[experimental] MoSi2 (β, hexagonal, P6222, Z = 3): conventional cell volume = 119.5 Å³
[experimental] InFeO3 (P63/mmc, Z = 2, 298 K, synchrotron X-ray powder diffraction): conventional cell volume = 116.8 Å³
[experimental] GaP (zincblende, F-43m, Z = 4): conventional cell volume = 161.8 Å³
[experimental] FeC6O2N10H8S2 (C2/c, 116 atoms per cell, 173 K, diffraction): conventional cell volume = 1450 Å³
[experimental] SnH10Br4O5 (C2/c, 80 atoms per cell, 100 K, diffraction): conventional cell volume = 1104 Å³
[experimental] ScZn (Pm-3m, 2 atoms per cell, diffraction): conventional cell volume = 37.6 Å³
[experimental] C17H16O4 (P1, Z = 1, 273 K, diffraction): conventional cell volume = 343.9 Å³
[experimental] Ba2NaIO6 (Fm-3m, 40 atoms per cell, 293 K, powder X-ray diffraction): conventional cell volume = 579.8 Å³